First-principles data

[DFT-r2SCAN] Zr2PtNiGe2 (R3m): volume = 18 Å³/atom
[DFT-HSE06] CdO (P3m1): volume = 16 Å³/atom; vs experimental value: CdO (Fm-3m): volume 12.95 Å³/atom (diffraction)
[PET-OMat-S (machine-learned potential)] Mn3Pt7 (C2/m): volume = 15 Å³/atom
[optB86b-vdW] MgAl2Si2 (P-3m1): volume = 19 Å³/atom
[DFT (LDA)] BaAuZnGe2 (I4mm): volume = 21 Å³/atom
[DFT-PBEsol] In2Ga2P3Sb (Cm), +3% biaxial strain in the (010) plane: volume = 26 Å³/atom
[DFT-r2SCAN] CrMn2AsN (I-42m): volume = 13 Å³/atom
[SevenNet-0+D3(BJ) (machine-learned potential)] Ga4PAsSb2 (Pmm2), -0.75% uniaxial strain along [010]: volume = 25 Å³/atom
[DFT-r2SCAN] Cu5NbO4 (Immm): volume = 12 Å³/atom
[DFT-r2SCAN] MgNb3Fe8 (R3m): volume = 14 Å³/atom
[DFT-r2SCAN] Ho2In (P63/mmc): volume = 27 Å³/atom; vs experimental value: volume 27.20 Å³/atom (diffraction)
[DFT-r2SCAN] TaFePd6 (P4/mmm): volume = 15 Å³/atom
[DFT-PBEsol] Cu2MgI4 (I-42m): volume = 31 Å³/atom
[vdW-DF3-opt2] PbCdSe2 (Pmmn): volume = 29 Å³/atom
[DFT-r2SCAN] Ti4C (R3m): volume = 15 Å³/atom
[DFT-r2SCAN] BaAgNaSe2 (Cmme): volume = 27 Å³/atom
[DFT-r2SCAN] Mg3RhGa (Cmcm): volume = 18 Å³/atom
[HSE06+D3] ε-GaSe: volume = 24 Å³/atom; vs experimental value: volume 24.14 Å³/atom (diffraction)
[DFT-r2SCAN] HfZr2Ni2Pd2As4 (Pm): volume = 17 Å³/atom
[PET-MAD-S 1.6 (machine-learned potential)] SrLaGa8 (C2/m), +1.5% biaxial strain in the (001) plane: volume = 21 Å³/atom
[DFT-r2SCAN] Ba8In8O19 (Cm): volume = 17 Å³/atom
[DFT-HSE06] ZrCoAs (P4/nmm): volume = 17 Å³/atom
[DFT-r2SCAN] Zr3NbAl2 (P-3m1): volume = 20 Å³/atom
[DFT-PBEsol] pyrite FeS2 (Pa-3), at 10 GPa: volume = 12 Å³/atom; vs experimental value: FeS2 (Pa-3) at ambient pressure: volume 13.25 Å³/atom (295 K, diffraction)
[DFT-r2SCAN] B3AsO6 (P212121): volume = 14 Å³/atom
[PET-OMat-S (machine-learned potential)] CuAgIn2Te4 (Pm), 1 + 1 superlattice: volume = 33 Å³/atom
[DFT-r2SCAN] Pa2HfSiN2 (Pmmn): volume = 16 Å³/atom
[r2SCAN+rVV10] Zn3BeO4 (Pmn21): volume = 10 Å³/atom
[DFT-HSE06] Zn2GeS4 (I-4): volume = 21 Å³/atom
[r2SCAN+D3] hcp Tl: volume = 29 Å³/atom; vs experimental value: volume 28.04 Å³/atom (5 K, diffraction)
[r2SCAN+rVV10] RbHgIF2 (P21/m): volume = 27 Å³/atom
[DFT-r2SCAN] MgCd3O4 (Cmmm), P2/m order: volume = 12 Å³/atom